Simulation summary

potassium tetrachlorozincate [Pnma, orthorhombic] by r2SCAN+rVV10 => mean atomic volume 27.4 Å³ per atom; vs measured: volume 27.97 Å³/atom (diffraction)
Fe2Ni9Si [P4/mmm, tetragonal] by HSE => total magnetic moment per atom 1.16 μB/atom
TeSe [P4/nmm, tetragonal], wavelength: 633, thickness: 10 by r²SCAN => minimum ħω_p over polarizations 1.47 eV, plasma frequency anisotropy ωp,mid/ωp,max along the principal axes 1, energy width ΔE of the transparent range above the lowest plasmon resonance 0.54 eV, power reflection coefficient at 633 nm 74 %, plasmonic quality factor −ε1/ε2 at 633 nm 0.00, CIELAB lightness 80
YBiO4 [P2/c, monoclinic] by r²SCAN => frequency of the highest polar LO mode 644 cm^-1
In2PS [I41/amd] by r²SCAN => bulk modulus K 78 GPa
Ca6Pb5 [Ibam, orthorhombic] by r2SCAN+rVV10, with faces that a learned potential relaxed and DFT didn't => nanoparticle formation energy ΔEf at a size of 5 nm, using slab models relaxed only with a machine-learned interatomic potential -0.462 eV/atom
Cu2ZnSi0.625Sn0.375S4 [Pmn21], random alloy by r²SCAN => mean nearest-neighbor Si–S bond distance 2.16 Å, mean nearest-neighbor Sn–S bond distance 2.41 Å
Zr6RuN4 [Cmcm] by r²SCAN => formation enthalpy -1.54 eV/atom
RbMnPaO5 [Cc, monoclinic] by r2SCAN+U => electron density-of-states effective mass 5.1 mₑ, effective conduction band density of states (300 K) 2.9e+20 per cm³, energy distance to the next-lowest conduction band with the same spin orientation 0.00 eV, opposite-spin CB edge relative to the overall CB minimum 1.56 eV, hole mass 6.1 mₑ, m*_DOS,h 5.3 mₑ
SrZnCr2O8 [R-3, rhombohedral] by HSE => calculated bandgap 4.05 eV
In4AsBi3 [R3m, rhombohedral] by rVV10 => density of states N(E) averaged over approximately EF ± 0.2 eV 0.126 states/eV per atom
Ca0.5Ba0.5SnO3–LaScO3 heterointerface on Ca0.5Ba0.5SnO3(001) by a dielectric-dependent hybrid + SOC => valence band offset ΔEv (positive if lower in LaScO3) -0.692 eV, calculated bandgap of Ca0.5Ba0.5SnO3 4.005 eV, calculated bandgap of LaScO3 6.177 eV
TaPtZn [P-62m, hexagonal] by r²SCAN => Fermi-level DOS projected onto Ta 5d orbitals (per eV per Ta atom) 0.75, Fermi-level DOS projected onto Pt 5d orbitals (per eV per Pt atom) 0.34, Fermi-level DOS projected onto Zn 3d orbitals (per eV per Zn atom) 0.011
ScNbGe [P4/nmm, tetragonal], (001)-oriented surface by r²SCAN => γ_surf 1.13 J m-2
BeSiAsP [I212121, orthorhombic], holes by HSE06 + SOC => S (900 K, doping 1e+18 cm⁻³) 661 μV/K, S (900 K, doping 1e+19 cm⁻³) 464 μV/K, S (900 K, doping 1e+20 cm⁻³) 273 μV/K, S (900 K, doping 1e+21 cm⁻³) 115 μV/K
rock-salt scandium monoselenide, dilute V solute by r²SCAN (remark: it replaces Sc; with a chemical potential of -0.27 eV for the replaced atom) => enthalpy of solution from the pure element 1.67 eV
Cd2HgZnTe4 [Pm, monoclinic] by PET-OMat-S (machine-learned potential) => formation enthalpy -0.38 eV/atom
BiCuNiS3 [P212121, orthorhombic] by r²SCAN => formation energy relative to the convex hull 0.0 meV atom⁻¹, E_coh 3.69 eV/atom, density 6.19 g cm⁻³, SOC-corrected formation energy -0.370 eV/atom; vs measured: density 6.07 g/cm³ (mückeite)
Na3Mg2RuO6 [C2/m] by r²SCAN => formation energy relative to the convex hull 0.0 meV atom⁻¹, E_coh 4.57 eV/atom, density 4.09 g cm⁻³
Sc5Ru4Pt [P4/mmm, tetragonal] by r²SCAN => density of states at the Fermi energy including spin-orbit interaction 0.51 per eV per atom, cohesive energy including spin-orbit coupling 5.71 eV/atom
Ti8C3N2 [C2/m, monoclinic], (221)-oriented surface by r²SCAN => vacuum work function 3.72 eV
ullmannite-type PdSbSe by PBEsol + SOC => Eliashberg coupling constant λ 0.37, percentage of the electron-phonon coupling constant λ from the three lowest branches 14 %, superconducting Tc 0.11 K, anisotropic Tc 0.15 K, Tc^McMillan 0.13 K, Allen–Dynes Tc 0.13 K; vs measured: PdSbSe (pyrite type, Pa-3): superconducting temperature 1 K
Sc8Ag2Sn [C2/m] by r²SCAN => maximum spin moment within an atomic sphere 0.28 Bohr magnetons
TiVPtS6 [Cm] by r2SCAN+D3(BJ) => mean atomic volume 18.6 Å³ per atom